BeH2Br2 (C2/c)
functional: r2SCAN+rVV10
electron mass within layers: 0.35 m_e
electron density of states mass: 1.4 m_e
effective density of conduction states at 300 K: 4.1e+19 per cm³
distance to the next conduction band: 0.00 eV
hole mass: 1.3 m_e
hole mass within layers: 0.89 m_e

Mg3Zn3Se5Te (P3m1)
functional: DFT-HSE06
energy of formation: -1.09 eV/atom

Mo6GaAl (Pm-3)
functional: DFT-r2SCAN
volume: 15.1 Å³/atom

SmAlO3 perovskite
functional: r2SCAN0
lattice constant a: 5.260 Å
lattice constant b: 7.424 Å
lattice constant c: 5.256 Å
expt.: a = 5.29, b = 7.474, c = 5.291 Å (diffraction, on the paper's own axes)

Li5V3O8 (C2/m)
functional: r2SCAN+U
net moment: 0.00 μB/atom

Zr15MoO32 (P1)
functional: DFT-r2SCAN
bulk modulus: 198 GPa

SrAlO(BO3) (Pccn), evaluated at temperature T = 600 K
functional: DFT-r2SCAN
frequency below which heat is carried in 100 nm grains (50%): 99 cm-1
frequency below which heat is carried in 100 nm grains (90%): 805 cm-1

W3MoSe2S6 (P3m1)
functional: r2SCAN+rVV10
bulk over shear modulus: 1.40
longitudinal sound speed: 3.91 km/s
transverse sound speed: 2.37 km/s
mean sound speed: 2.62 km/s
Debye temperature: 293 K
minimum lattice thermal conductivity: 0.68 W/(m K)

YbLa2O4I (P4/mmm), +3% biaxial strain in the (001) plane, other dimensions held
functional: DFT-r2SCAN
remark: 4f levels left out
energy relative to the unstrained cell: 21.69 meV/atom
mean in-plane stress, positive in tension: 5.843 GPa

Y2In3Ga3P8 (P3m1)
functional: DFT-r2SCAN
hole mass (harmonic mean over directions): 0.328 m_e

ThRh2In2 (Cmc21), neutral Th vacancy, Th-rich
functional: DFT-r2SCAN
defect formation energy: 4.69 eV

Sc2WIr5B2 (P4/mbm)
functional: DFT-r2SCAN
volume: 13.8 Å³/atom